Calculated properties

crystal  symmetry  case  functional  remark  result  observed
M'-type yttrium tantalate  -  on the r2SCAN structure  DD-r²SCANH with spin-orbit coupling  -  computed band gap 6.6 eV  band gap = 5.1 eV (powder, absorption edge and luminescence excitation)
Sc3Ni2Al4  No. 174  -  r2SCAN meta-GGA  -  imaginary part of the dielectric constant due to interband transitions at 3 eV 14; imaginary part of the dielectric constant due to interband transitions at 5 eV 8.7  -
Cu2CdSnSe2S2  No. 5  holes in the valence band  r²SCAN+SOC  The undoped crystal's own electrons and holes change the coefficient by 10 μV/K or more up to 10¹⁹ per cm³ at 300 K, up to 10²⁰ at 600 K and up to 10²⁰ at 900 K, and the second set's often at heavier doping and lower temperature too. Those values, of which some even have their sign reversed, hang on the gap, and on giving electrons and holes the same relaxation time. r2SCAN usually makes a gap too narrow. HSE06 gives these bands a gap of 0.83 eV  thermopower S with 1e+18 carriers/cm³ at 600 K -69 uV/K; thermopower S with 1e+19 carriers/cm³ at 600 K 107 uV/K; thermopower S with 1e+20 carriers/cm³ at 600 K 283 uV/K; thermopower S with 1e+21 carriers/cm³ at 600 K 124 uV/K  -
CdZnSi2P4  No. 82  at 600 K  r2SCAN meta-GGA  -  intragranular κ_lat along the a axis (grain size 100 nm) 3.0 W m-1 K-1; lattice thermal conductivity along the b axis within a single 100 nm grain 3.0 W m-1 K-1; intragrain lattice thermal conductivity along c for a grain size of 100 nm 2.7 W m-1 K-1  -
GaMoO4F  No. 129  -  HSE06 hybrid DFT  -  computed band gap 4.5 eV  -
Cs2SrCuCl6  No. 139  -  r²SCAN+rVV10  -  ΔE_hull 40 meV/atom; E_coh 3.61 eV atom⁻¹; ρ_calc 3.57 g cm⁻³  -
YbAsS  No. 62  -  r2SCAN meta-GGA  -  n(Yb 5d) per atom summed over filled states 1.8; n(Yb 4f) per atom summed over filled states 13.5; occupied Yb 4f band center relative to the Fermi level -0.99 eV; n(As 4s) per atom summed over filled states 1.6; occupied As 4s band center relative to the Fermi level -10.37 eV; n(As 4p) per atom summed over filled states 3.3  -
fcc Ni(110)/tetragonal CuGaTe2(110) stack  -  -  r²SCAN+rVV10  this method failed a lab check: work of separation  work of separation 2.45 J/m2  -
InTaO4 (indium tantalate)  No. 65  +2% uniaxial strain along [100]  r2SCAN meta-GGA  -  maximum distance from Ta to its first-shell neighbors 2.017 Å; mean strain normal to the load axis -0.319 %  -
Li2Sc3Ti2Ga3H8  No. 123  -  r2SCAN meta-GGA  -  magnetization M 0.0 Bohr magnetons per atom  -
AgBiP2S6  No. 2  small electron polaron  r²SCAN+rVV10  no self-trapped carrier was found  energy gain upon self-trapping 0.00 eV  -
Ba2HfSTe2Se  No. 71  -  HSE06 hybrid DFT  -  maximum distance from S to its first-shell neighbors 2.482 Å  -